Simulation summary

[r2SCAN+U] Ba3Ti2MoO9 (C2/m): volume per atom = 13.1 Å3/atom
[r2SCAN+rVV10] Cs3Ba2PaTe6 (C2/m): volume per atom = 45.0 Å3/atom
[GGA-PBEsol] Cu3As (P6322): volume per atom = 14.6 Å3/atom; vs lab value: Cu3As (P-3c1): volume = 13.48 Å³/atom (diffraction)
[HSE06+D3] SiF4 (I-43m) (remark: doubtful: two programs disagree under rev-vdW-DF2): volume per atom = 16.0 Å3/atom; vs lab value: volume = 15.83 Å³/atom (diffraction)
[r2SCAN+rVV10] La7TeI12 (R-3): volume per atom = 40.9 Å3/atom
[r²SCAN] Tm5Si2Sb2 (Cmce): volume per atom = 24.7 Å3/atom; vs lab value: volume = 24.52 Å³/atom (diffraction)
[PBE0] C15 HoPt2: volume per atom = 18.3 Å3/atom; vs lab value: volume = 18.19 Å³/atom (diffraction)
[MS-PBEl] FeRuRhGe (F-43m): volume per atom = 13.3 Å3/atom
[r²SCAN] RbPrMn4P4 (P4/mmm): volume per atom = 20.4 Å3/atom
[r²SCAN] Pd7Cu4Ga (P-3m1): volume per atom = 13.7 Å3/atom
[r²SCAN] Ti3PtN (Pm-3m): volume per atom = 13.6 Å3/atom
[GGA-PBEsol] KNbS3 (Amm2): volume per atom = 22.9 Å3/atom
[r2SCAN+rVV10] Bi2MgTe4 (R-3m): volume per atom = 33.0 Å3/atom
[r2SCAN+rVV10] C16H16N2O2S2 (C2/c): volume per atom = 10.1 Å3/atom
[r²SCAN] Y5Sn4 (Pnma): volume per atom = 28.4 Å3/atom
[r2SCAN+U] Na2VSiO4(CO3) (P21/m): volume per atom = 12.8 Å3/atom